DFT results

[r2SCAN+rVV10] ordered Mg0.5Zn0.5Se (#122): vibrational entropy (50 K) = 8.8 J/(mol K), vibrational entropy (100 K) = 24.6 J/(mol K), vibrational entropy (200 K) = 50.4 J/(mol K), vibrational entropy (298 K) = 68.2 J/(mol K), vibrational entropy (600 K) = 101.8 J/(mol K), vibrational entropy (1000 K) = 127.0 J/(mol K)
[r2SCAN] NbCoRuPt (#47): energy above hull = 45 meV/atom, cohesive energy = 6.17 eV/atom, states at Fermi level = 0.49 per eV per atom, unenhanced Sommerfeld coefficient = 4.60 mJ/(mol K²), density = 13.07 g/cm³, formation energy with spin-orbit coupling = -0.382 eV/atom
[r2SCAN] Zr3O3N2 (Cmc21): vibrational entropy (50 K) = 6.4 J/(mol K), vibrational entropy (100 K) = 31.2 J/(mol K), vibrational entropy (200 K) = 92.0 J/(mol K), vibrational entropy (298 K) = 145.6 J/(mol K), vibrational entropy (600 K) = 264.8 J/(mol K), vibrational entropy (1000 K) = 361.6 J/(mol K)
[r2SCAN, harmonic] ordered In0.5Al0.5BO3 (#148): ratio of the lowest phonon gap's upper edge to its lower (1 if there is no gap) by r2SCAN = 1.13, zero-point energy by r2SCAN = 106.2 meV per atom, vibrational entropy at 298 K by r2SCAN = 60.5 J/(mol K)
[r2SCAN] Ge2ON2 (#36): isochoric heat capacity (50 K) = 10.0 J/(mol K), isochoric heat capacity (100 K) = 32.5 J/(mol K), isochoric heat capacity (200 K) = 64.0 J/(mol K), isochoric heat capacity (298 K) = 83.0 J/(mol K), isochoric heat capacity (600 K) = 109.5 J/(mol K), isochoric heat capacity (1000 K) = 118.5 J/(mol K)
[PBEsol+DMFT] Ti4InN2S (#187), +1.2% biaxial strain in the (11-20) plane: electronic heat capacity coefficient γ = 12.008 mJ/(mol K²)
[r2SCAN] MgCr2SnSe6 (#146): vibrational entropy (50 K) = 33 J/(mol K), vibrational entropy (100 K) = 112 J/(mol K), vibrational entropy (200 K) = 246 J/(mol K), vibrational entropy (298 K) = 337 J/(mol K), vibrational entropy (600 K) = 506 J/(mol K), vibrational entropy (1000 K) = 632 J/(mol K)
[r2SCAN] Sc6SbSe3 (#11): energy above hull = 94 meV/atom, cohesive energy = 4.71 eV/atom, states at Fermi level = 0.61 per eV per atom, unenhanced Sommerfeld coefficient = 14.4 mJ/(mol K²), density = 4.66 g/cm³, formation energy with spin-orbit coupling = -1.276 eV/atom
[r2SCAN] Hg (#65): energy above hull = 0.0 meV/atom, cohesive energy = 0.47 eV/atom, states at Fermi level = 0.27 per eV per atom, unenhanced Sommerfeld coefficient = 0.65 mJ/(mol K²), density = 12.64 g/cm³, formation energy with spin-orbit coupling = -0.006 eV/atom [observed: Hg (rhombohedral, R-3m): Sommerfeld coefficient 1.8 mJ/(mol K²); Hg (solid, R-3m): cohesive energy 68 kJ/mol, density 14.19 g/cm³ (solid, below melting point)]
[r2SCAN] columbite-type CaNb2O6: vibrational entropy (50 K) = 8.1 J/(mol K), vibrational entropy (100 K) = 37.8 J/(mol K), vibrational entropy (200 K) = 108.0 J/(mol K), vibrational entropy (298 K) = 169.2 J/(mol K), vibrational entropy (600 K) = 302.4 J/(mol K), vibrational entropy (1000 K) = 411.3 J/(mol K) [observed: standard entropy 167.3 J/(mol K) (298.15 K, relaxation calorimetry)]
[PBEsol+DMFT] ZrNi2Zn3 (#191): electronic heat capacity coefficient γ = 13.212 mJ/(mol K²)
[PBEsol+DMFT at 600 K with a fixed double counting] Ti2C (#224), double counting: fixed, bands: pbesol, kelvin: 600: magnetic ions' share of the states at the poorer edge of the gap by DMFT, taken as 0 if there is no gap or a wide band sets it = 0.00 %, electronic heat capacity coefficient by DMFT = 13.5 mJ/(mol K²)
[r2SCAN] Ti2PTe (#160): energy above hull = 102 meV/atom, cohesive energy = 4.76 eV/atom, states at Fermi level = 0.65 per eV per atom, unenhanced Sommerfeld coefficient = 6.12 mJ/(mol K²), density = 5.73 g/cm³, formation energy with spin-orbit coupling = -1.005 eV/atom
[r2SCAN] ZrFe4P2 (#136): vibrational entropy (50 K) = 12.6 J/(mol K), vibrational entropy (100 K) = 51.8 J/(mol K), vibrational entropy (200 K) = 129.5 J/(mol K), vibrational entropy (298 K) = 188.3 J/(mol K), vibrational entropy (600 K) = 303.1 J/(mol K), vibrational entropy (1000 K) = 390.6 J/(mol K)
[r2SCAN] LaIr (#62): energy above hull = 81 meV/atom, cohesive energy = 6.25 eV/atom, states at Fermi level = 0.29 per eV per atom, unenhanced Sommerfeld coefficient = 1.36 mJ/(mol K²), density = 11.45 g/cm³, formation energy with spin-orbit coupling = -0.683 eV/atom
[r2SCAN] Mg3Ga12Sn (#123): energy above hull = 116 meV/atom, cohesive energy = 2.63 eV/atom, states at Fermi level = 0.35 per eV per atom, unenhanced Sommerfeld coefficient = 13.1 mJ/(mol K²), density = 5.76 g/cm³, formation energy with spin-orbit coupling = 0.027 eV/atom
[r2SCAN, harmonic, at constant volume] TlSbO4 (#14), element: Tl: harmonic heat capacity at 298 K by r2SCAN = 115.2 J/(mol K)
[PBEsol+DMFT] CoIn (10-11) (#191), 10.4 Å film: electronic heat capacity coefficient γ = 26.40 mJ/(mol K²)
[PBEsol+DMFT] Pd5Au2Te (#139): electronic heat capacity coefficient γ = 11.656 mJ/(mol K²)
[r2SCAN] Pd5In3 alloyed with Co at 2 of 20 Pd positions (remark: it fails the test of stability): volume change on forming from the elements = -12.4 %, heat of formation = -0.494 eV/atom, energy above competing phases = 0.054 eV/atom
[PBEsol+DMFT] NbP2 (#12), +1.2% uniaxial strain along [010]: electronic heat capacity coefficient γ = 0.378 mJ/(mol K²)
[r2SCAN] ordered Sn0.25Ge0.75O2 (#65): lowest optical phonon at the zone centre (negative if imaginary) = 147.7 cm⁻¹, mean linear thermal expansion coefficient at 300 K = 4.658 10⁻⁶/K, mean Grüneisen parameter at 300 K = 1.132, heat capacity at constant pressure at 300 K = 52.29 J/(mol K), entropy at 298.15 K = 43.05 J/(mol K)
[r2SCAN] Nb6AlTe (#200): energy above hull = 0.0 meV/atom, cohesive energy = 5.82 eV/atom, states at Fermi level = 1.27 per eV per atom, unenhanced Sommerfeld coefficient = 24.00 mJ/(mol K²), density = 8.27 g/cm³, formation energy with spin-orbit coupling = -0.265 eV/atom
[r2SCAN] Ti8AuSn2 (#12): energy above hull = 66 meV/atom, cohesive energy = 4.61 eV/atom, states at Fermi level = 0.70 per eV per atom, unenhanced Sommerfeld coefficient = 18.0 mJ/(mol K²), density = 6.88 g/cm³, formation energy with spin-orbit coupling = -0.312 eV/atom
[r2SCAN] Ta2Co21B6 (Fm-3m): energy above hull = 10 meV/atom, cohesive energy = 5.46 eV/atom, states at Fermi level = 0.72 per eV per atom, unenhanced Sommerfeld coefficient = 49.3 mJ/(mol K²), density = 9.69 g/cm³, formation energy with spin-orbit coupling = -0.204 eV/atom
[r2SCAN+rVV10] Sr2IrP (P21/m): energy above hull = 112 meV/atom, cohesive energy = 4.56 eV/atom, states at Fermi level = 0.28 per eV per atom, unenhanced Sommerfeld coefficient = 2.60 mJ/(mol K²), density = 6.39 g/cm³, formation energy with spin-orbit coupling = -0.785 eV/atom
[PBEsol+DMFT] B19 TiPt (#51), +1% biaxial strain in the (100) plane: electronic heat capacity coefficient γ = 6.084 mJ/(mol K²)
[PBEsol+DMFT] IrNiCu4 (#123): electronic heat capacity coefficient γ = 15.072 mJ/(mol K²)
[PBEsol+DMFT] NiSi2 (#12): electronic heat capacity coefficient γ = 2.337 mJ/(mol K²)
[PBEsol+DMFT] TiMo4Ru (#12): electronic heat capacity coefficient γ = 12.558 mJ/(mol K²)
[r2SCAN] YScAu4Ga2 (R-3m): energy above hull = 84 meV/atom, cohesive energy = 4.10 eV/atom, states at Fermi level = 0.42 per eV per atom, unenhanced Sommerfeld coefficient = 8.00 mJ/(mol K²), density = 11.72 g/cm³, formation energy with spin-orbit coupling = -0.673 eV/atom
[r2SCAN] La3AlO (#221): mean linear thermal expansion coefficient at 300 K = 9.903 10⁻⁶/K, mean Grüneisen parameter at 300 K = 1.362, heat capacity at constant pressure at 300 K = 120.60 J/(mol K), entropy at 298.15 K = 188.25 J/(mol K)